compound; symmetry; system; functional; remark; result; measured
B12CaSr; #225; -; r²SCAN; -; "real part ε1 of the complex permittivity for 633 nm light 10; Im(ε) at 633 nm 0.14"; -
Ge2La2Mg; #127; neutral Mg-site vacancy, supercell of 30 atoms; PBEsol; -; average DOS within approximately ±0.4 eV of the Fermi level 0.513 states/eV per atom; -
BrInSb2Se4; #12; -; PBE; -; formation energy -0.4 eV/atom; -
glassy As22In18Se60; -; -; r2SCAN+rVV10; a learned potential made the glass; "harmonic heat capacity at 500 K 0.290 J g⁻¹ K⁻¹; harmonic heat capacity at 600 K 0.292 J g⁻¹ K⁻¹"; -
O3RuSr; #65; -; r²SCAN; -; volume per atom 12 A^3/atom; O3RuSr (Pnma): volume 12.08 Å³/atom (diffraction)
wurtzite OZn; -; S at the O position; HSE06; the host may rearrange around S_O(+2); "E(2+/0) - E_VBM 0.08 eV; E_CBM - E(2+/0) 2.45 eV"; -
Mn2Pu; #166; -; r²SCAN; -; "Bader partial charge averaged over Pu sites 0.60 e; Bader partial charge averaged over Mn sites -0.30 e"; -
NbSn6Y6Zr3; #149; (10-10) slab; r²SCAN; -; surface energy γ 1.3 J/m^2; -